RhMnBaAsP in C2221 / PBEsol+DMFT / electronic heat capacity coefficient γ: 10.350 mJ/(mol K²)
WVB4 in Immm / PBEsol+DMFT / electronic heat capacity coefficient γ: 7.980 mJ/(mol K²)
rock salt CdS in Fm-3m / r²SCAN+rVV10, harmonic, at constant volume / harmonic heat capacity at 298 K by r2SCAN: 47.4 J/(mol K); vs observed: CdS (P63mc): heat capacity 47.3 J/(mol K) (298.15 K, evaluated compilation)
Ti4MoCo3 in P4/mmm / DFT-r2SCAN / energy above hull: 30 meV/atom / cohesive energy: 5.12 eV/atom / states at Fermi level: 0.66 per eV per atom / unenhanced Sommerfeld coefficient: 12.40 mJ/(mol K²) / density: 6.90 g/cm³
SnRh4Mg2Ge in P4/mmm / DFT-r2SCAN / energy above hull: 9 meV/atom / cohesive energy: 4.68 eV/atom / states at Fermi level: 0.39 per eV per atom / unenhanced Sommerfeld coefficient: 7.28 mJ/(mol K²) / density: 9.21 g/cm³ / formation energy with spin-orbit coupling: -0.640 eV/atom
NiTe in R-3m / PBEsol+DMFT / electronic heat capacity coefficient γ: 4.146 mJ/(mol K²)
Pt12Rh3Mo in P4/mmm / DFT-r2SCAN / energy above hull: 56 meV/atom / cohesive energy: 5.71 eV/atom / states at Fermi level: 1.37 per eV per atom / unenhanced Sommerfeld coefficient: 51.8 mJ/(mol K²) / density: 18.99 g/cm³ / formation energy with spin-orbit coupling: -0.076 eV/atom
Pd2HoSi2 in I4/mmm / PBEsol+DMFT / electronic heat capacity coefficient γ: 4.920 mJ/(mol K²)
HfNi2P2 in P-3m1 / PBEsol+DMFT / electronic heat capacity coefficient γ: 11.795 mJ/(mol K²)
Mo2HfWS8 in P-6m2 / PBEsol+DMFT / electronic heat capacity coefficient γ: 2.14 mJ/(mol K²)
Ru2MnZr3 in P4/mmm / DFT-r2SCAN / energy above hull: 51 meV/atom / cohesive energy: 5.95 eV/atom / states at Fermi level: 0.49 per eV per atom / unenhanced Sommerfeld coefficient: 6.90 mJ/(mol K²) / density: 8.38 g/cm³
BiPt9Hf2 in P4/mmm / DFT-r2SCAN / energy above hull: 68 meV/atom / cohesive energy: 6.27 eV/atom / states at Fermi level: 0.29 per eV per atom / unenhanced Sommerfeld coefficient: 8.3 mJ/(mol K²) / density: 19.3 g/cm³ / formation energy with spin-orbit coupling: -0.707 eV/atom
Mg3Au2Zn4 in C2/m / DFT-r2SCAN / energy above hull: 67 meV/atom / cohesive energy: 2.26 eV/atom / states at Fermi level: 0.32 per eV per atom / unenhanced Sommerfeld coefficient: 6.75 mJ/(mol K²) / density: 7.62 g/cm³ / formation energy with spin-orbit coupling: -0.285 eV/atom
Co3Ir in Imm2, +1.6% (001) biaxial strain / PBEsol+DMFT / electronic heat capacity coefficient γ: 47.52 mJ/(mol K²)
La6Pt5Cu in P-1 / DFT-r2SCAN / energy above hull: 104 meV/atom / cohesive energy: 5.65 eV/atom / states at Fermi level: 0.66 per eV per atom / unenhanced Sommerfeld coefficient: 18.6 mJ/(mol K²) / density: 10.38 g/cm³ / formation energy with spin-orbit coupling: -0.958 eV/atom
Sc4SiSe3 in I4/mmm / DFT-r2SCAN / isochoric heat capacity (50 K): 43.2 J/(mol K) / isochoric heat capacity (100 K): 114.4 J/(mol K) / isochoric heat capacity (200 K): 169.6 J/(mol K) / isochoric heat capacity (298 K): 184.8 J/(mol K) / isochoric heat capacity (600 K): 196.0 J/(mol K) / isochoric heat capacity (1000 K): 198.4 J/(mol K)
Zr2CrNa3S6 in C2/m / DFT-r2SCAN / energy above hull: 35 meV/atom / cohesive energy: 4.55 eV/atom / states at Fermi level: 0.27 per eV per atom / unenhanced Sommerfeld coefficient: 7.7 mJ/(mol K²) / density: 3.48 g/cm³
Pd3La4Te8 in P-4m2 / r²SCAN+rVV10 / energy above hull: 63 meV/atom / cohesive energy: 4.68 eV/atom / states at Fermi level: 0.14 per eV per atom / unenhanced Sommerfeld coefficient: 5.1 mJ/(mol K²) / density: 7.75 g/cm³ / formation energy with spin-orbit coupling: -1.318 eV/atom
amorphous In74Hf21Sn5 oxide / r²SCAN+rVV10 (remark: a learned potential made the glass) / vibrational entropy at 300 K: 2.67 k_B per atom / zero-point energy: 61.6 meV/atom
LuEuGe4N7 in P63mc / DFT-r2SCAN / energy above hull: 0.0 meV/atom / cohesive energy: 4.96 eV/atom / states at Fermi level: 0.05 per eV per atom / unenhanced Sommerfeld coefficient: 1.6 mJ/(mol K²) / density: 7.02 g/cm³
GaPd2Y3 in P4/mmm / DFT-r2SCAN / energy above hull: 57 meV/atom / cohesive energy: 4.71 eV/atom / states at Fermi level: 0.55 per eV per atom / unenhanced Sommerfeld coefficient: 7.80 mJ/(mol K²) / density: 6.94 g/cm³
InAg3Sc in Cmcm / DFT-r2SCAN / energy above hull: 33 meV/atom / cohesive energy: 3.24 eV/atom / states at Fermi level: 0.27 per eV per atom / unenhanced Sommerfeld coefficient: 3.15 mJ/(mol K²) / density: 8.57 g/cm³
Al9TiSc2 in P4/mmm / DFT-r2SCAN / energy above hull: 12 meV/atom / cohesive energy: 4.21 eV/atom / states at Fermi level: 0.30 per eV per atom / unenhanced Sommerfeld coefficient: 8.6 mJ/(mol K²) / density: 3.19 g/cm³
Rh4Hf3Sc in Pmmm / DFT-r2SCAN / energy above hull: 43 meV/atom / cohesive energy: 6.54 eV/atom / states at Fermi level: 0.70 per eV per atom / unenhanced Sommerfeld coefficient: 13.20 mJ/(mol K²) / density: 12.02 g/cm³ / formation energy with spin-orbit coupling: -0.940 eV/atom
NbV3 in P4/mmm / PBEsol+DMFT / electronic heat capacity coefficient γ: 22.840 mJ/(mol K²); vs observed: Nb0.25V0.75 (alloy, Im-3m): Sommerfeld coefficient 8.8 mJ/(mol K²)
Nb6PtGa in Pm-3 / DFT-r2SCAN / energy above hull: 33 meV/atom / cohesive energy: 6.24 eV/atom / states at Fermi level: 1.32 per eV per atom / unenhanced Sommerfeld coefficient: 24.88 mJ/(mol K²) / density: 9.90 g/cm³ / formation energy with spin-orbit coupling: -0.361 eV/atom
ZnPdRhY in F-43m / DFT-r2SCAN / energy above hull: 71 meV/atom / cohesive energy: 4.48 eV/atom / states at Fermi level: 0.54 per eV per atom / unenhanced Sommerfeld coefficient: 5.04 mJ/(mol K²) / density: 8.89 g/cm³
SrMn4S8 in R-3m / DFT-r2SCAN / energy above hull: 35 meV/atom / cohesive energy: 4.01 eV/atom / states at Fermi level: 0.45 per eV per atom / unenhanced Sommerfeld coefficient: 13.9 mJ/(mol K²) / density: 3.17 g/cm³
TiTe2 in P63mc / PBEsol+DMFT / electronic heat capacity coefficient γ: 4.608 mJ/(mol K²)
CoIn2 in P4/mmm / PBEsol+DMFT / electronic heat capacity coefficient γ: 6.651 mJ/(mol K²)
rutile-type ZrO2 in P42/mnm / DFT-PBEsol / mean linear thermal expansion coefficient at 300 K: 2.714 10⁻⁶/K / mean Grüneisen parameter at 300 K: 0.664 / heat capacity at constant pressure at 300 K: 58.29 J/(mol K) / entropy at 298.15 K: 57.39 J/(mol K); vs observed: ZrO2 (baddeleyite, P21/c): standard entropy 50.4 J/(mol K); ZrO2 (phase not stated): linear thermal expansion coefficient 10 10⁻⁶/K (293 to 1273 K), heat capacity 55.8 J/(mol K) (273 to 373 K, mean over 0-100 C)
ZnCoHfSc in P4mm / PBEsol+DMFT / electronic heat capacity coefficient γ: 10.188 mJ/(mol K²)